Calculated properties

[HISS] (100) EuGa4 surface [I4/mmm, #139], film 6.5 angstroms in thickness: magnetic moment per atom = 1.47 μB/atom
[HSE06 with spin–orbit coupling] Ca3SiO [Pnma], electrons: Seebeck coefficient (1e+18 cm⁻³ doping, 300 K) = -363 μV K⁻¹, Seebeck coefficient (1e+19 cm⁻³ doping, 300 K) = -178 μV K⁻¹, Seebeck coefficient (1e+20 cm⁻³ doping, 300 K) = -59 μV K⁻¹
[r2SCAN with HSE06 band edges] Sr2ZnPdO5 [Cmc2_1, #36], Li_Zn, host decomposition products as atomic reservoirs (remark: further charges may be stable): defect formation energy at mid-gap = 1.11 eV
[r2SCAN] Rb3IF8 [P63mc]: E_above_hull = 0.0 meV per atom, crystal binding energy relative to isolated atoms = 3.26 eV per atom, density ρ = 4.09 g/cc, energy of formation including the spin-orbit interaction = -2.370 eV per atom
[HSE06] AlB4P4N [R3m, #160]: theoretical Eg = 1.88 eV
[PBEsol+DMFT] Co2Pd2GaSb [P-6m2, #187]: largest paramagnetic-state d-shell local moment at long times = 0.467 μB, max. instantaneous d moment = 1.464 μB, mass enhancement m*/m = 1.614
[r2SCAN+rVV10] La8GeTe4S3 [R-3m, #166]: La 5d electron count per atom (filled states) = 2.1, La 4f electron count per atom (filled states) = 0.2, centroid of the occupied La 4f PDOS (EF = 0) = -2.21 eV, Ge 4s electron count per atom (filled states) = 1.3, centroid of the occupied Ge 4s PDOS (EF = 0) = -7.86 eV, Ge 4p electron count per atom (filled states) = 2.9
[HSE06] germanium(IV) oxide (GeO2) [C2/c, #15]: theoretical Eg = 5.19 eV; vs experimental value: GeO2 (rutile, P42/mnm): band gap 4.68 eV (10 K, optical absorption)
[r2SCAN] La2Pd4GaSn3 [P-4m2, #115]: Ga quadrupolar coupling magnitude = 15.5 MHz, frequency of the uppermost Ga NQR line = 7.77 MHz
[r2SCAN] Na7Mg8Au7HfSn3Sb2O28 [P1]: mean atomic volume = 12.2 Å^3/atom
[r2SCAN] TiRh2Sn2 [Pmmn, #59]: magnetic moment per atom = 0.06 μB/atom
[HSE06 with spin–orbit coupling] Rb4SnO4 [P-1], electrons: Seebeck coefficient (1e+18 cm⁻³ doping, 600 K) = -470 μV K⁻¹, Seebeck coefficient (1e+19 cm⁻³ doping, 600 K) = -276 μV K⁻¹, Seebeck coefficient (1e+20 cm⁻³ doping, 600 K) = -109 μV K⁻¹
[PBEsol] Ga2GeTe [I-42d, #122]: bulk modulus = 52 GPa
[r2SCAN] Hf6VBi2 [P-62m, #189]: EFG Vzz (V) = 4.21 ×10²¹ V/m², asymmetry parameter of the electric field gradient at V = 0.29, V quadrupolar coupling magnitude = 5.30 MHz, frequency of the uppermost V NQR line = 1.13 MHz, EFG Vzz (Bi) = 2.59 ×10²¹ V/m², asymmetry parameter of the electric field gradient at Bi = 0.20
[r2SCAN] Hf2SiC [P6_3/mmc, #194], dilute limit of O doping: heat of solution of oxygen on the carbon sublattice = -3.99 eV, solution energy of O on the C site at saturation = 1.62 eV, volume change per O atom substituting for C = -3.8 Å³
[HSE06] ScB3O6 [C2, #5]: theoretical lowest direct bandgap = 6.52 eV, theoretical band gap with SOC = 6.21 eV